According to DFT (PBE), ScAl2N3 (P3m1, #156) has a theoretical bandgap energy of 2.9 eV. At the PBEsol+D3(BJ) level, RbCd2Hg2As3 (P-4m2, #115) shows a density of states within about 0.4 eV of the Fermi energy of 0.354 states/eV per atom. At the r2SCAN+D4 level, N2S3Cl2 (P21, #4) shows a mass density of 2.05 g cm⁻³ and a formation energy with respect to competing phases of 335 meV per atom. At the r2SCAN+rVV10 level, ottemannite Sn2S3 shows a mass density of 4.67 g cm⁻³, a formation energy with respect to competing phases of -1 meV per atom and a cohesive energy of 3.75 eV per atom. In the lab, it shows a density of 4.806 g/cm³ (ottemannite, calculated from X-ray cell). At the rev-vdW-DF2 level, PbGeBr2Cl2 (P1, #1) shows a mass density of 4.55 g cm⁻³ and a formation energy with respect to competing phases of 51 meV per atom. At the DFT-LDA level, Sb substituting for Sn (SbSn) (site 6 of 6) in Sn3Ge5 (Pm, #6) (with 16.7% antimony) shows a density of states within about 0.4 eV of the Fermi energy of 0.260 states/eV per atom. At the DFT (PBEsol) level, a sheet of AlGa5Se3S3 shows a mean nearest-neighbour distance of 2.373 Å, a z_max − z_min of the atomic positions of 3.115 Å, a cell length a of 9.795 Å, a b-axis length of 11.04 Å, an average distance d_avg from Ga to the 4 nearest atoms of 2.434 Å and an average distance d_avg from Al to the 4 nearest atoms of 2.412 Å. At the DFT (r2SCAN) level, TcRhSi2 (P21, #4) shows a formation energy with respect to competing phases of 29 meV per atom and a DOS at E_F of 0.17 per eV per atom. According to r2SCAN+rVV10, KBaSb (F-43m, #216) has a mass density of 3.60 g cm⁻³, a formation energy with respect to competing phases of 67 meV per atom and a cohesive energy of 2.94 eV per atom. At the DFT (PBEsol) level, Al5InSbAs4P (Cm, #8) shows a directionally averaged hole effective mass (harmonic mean) of 0.238 mₑ, a Hill-averaged shear modulus G_H of 34.99 GPa, a VRH Young's modulus of 89.51 GPa, a max. Γ phonon freq. (computed cell) of 387.2 cm^-1, an excess enthalpy over a mechanical mixture of Cm In6SbAs4P and Cm Al6SbAs4P of 8.195 meV per atom and a Poisson's ratio (Hill) of 0.279. According to a learned potential, on a structure that the potential relaxed and DFT didn't, NaCuAs2O6 (R3, #146) has a volume after relaxation with a machine-learning interatomic potential instead of DFT of 11.02 Å3/atom, an energy of formation ΔE_f from a machine-learned interatomic potential at the geometry optimized with that potential rather than DFT of -1.444 eV per atom and a MLP-predicted formation energy with respect to competing phases for a structure relaxed by the MLP only, without DFT of 52 meV per atom. At the DFT (r2SCAN) level, Li3CuO2 (R-3m) shows a mass density of 3.48 g cm⁻³, a formation energy with respect to competing phases of 82 meV per atom and a cohesive energy of 3.95 eV per atom. At the DFT (r2SCAN) level, CuRu3Al2 (P-3m1, #164) (same cell size and shape as NbRu3Al2) shows a product of resistivity and electron mean free path along the c direction of 10.17 10⁻¹⁶ Ω m². At the DFT (r2SCAN) level, KCuO (Cmcm, #63) (remark: or more) shows a hole effective mass in the heaviest direction of 50 mₑ. According to r2SCAN+U, CoVO(PO4) (C2/c, #15) has a mass density of 4.15 g cm⁻³ and a formation energy with respect to competing phases of 1 meV per atom. According to DFT (PBEsol), Mg2PdSi2 (I41/amd, #141) has a mass density of 4.17 g cm⁻³ and a DOS at E_F of 0.21 per eV per atom. At the DFT (r2SCAN) level, CaCu5-type YFe5 (P6/mmm) shows a largest atom-resolved magnetic moment of 2.78 Bohr magnetons, a magnetisation μ_0M of 1.58 T, an abs((N_↑ − N_↓)/(N_↑ + N_↓)) at E_F of 65 % and an energy change from FM to the most stable non-FM ordering of 163.2 meV per magnetic atom. At the DFT (r2SCAN) level, LuMgBC2 (R3m, #160) shows a total magnetic moment per atom of 0.0 Bohr magnetons per atom. At the DFT (r2SCAN) level, Na2PuF6 (P3, #143) (remark: the magnetic order is undecided) shows a largest atom-resolved magnetic moment of 3.54 Bohr magnetons, a magnetisation μ_0M of 0.42 T and an energy change from FM to the most stable non-FM ordering of 0.0 meV per magnetic atom. At the DFT (r2SCAN) level, ScCo (Pm-3m, #221) shows a mass density of 5.58 g cm⁻³, a formation energy with respect to competing phases of -78 meV per atom, a cohesive energy of 4.67 eV per atom and a DOS at E_F of 0.29 per eV per atom. According to r2SCAN+rVV10, Pb2SeI2 (R-3m, #166) has a mass density of 6.80 g cm⁻³, a formation energy with respect to competing phases of 8 meV per atom and a cohesive energy of 3.06 eV per atom. According to DFT (PBEsol), zinc blende ZnS (+0.5% strain applied along the [111] axis) (remark: without LO-TO splitting) has a highest optical phonon frequency at Γ of 280 cm^-1. Measurements on unstrained ZnS (F-43m) find a highest zone-centre phonon of 278 cm⁻¹ (at 16 K, by Raman scattering). According to DFT (PBEsol), wurtzite InN (P63mc) has a volume per atom of 15 Å3/atom. Experimentally, InN (P63mc) has a volume of 15.39 Å³/atom (diffraction). According to optB88-vdW, a (110)-cut slab of CoSi2 (thickness ≈ 9 Å) has a workfunction of 5.1 eV.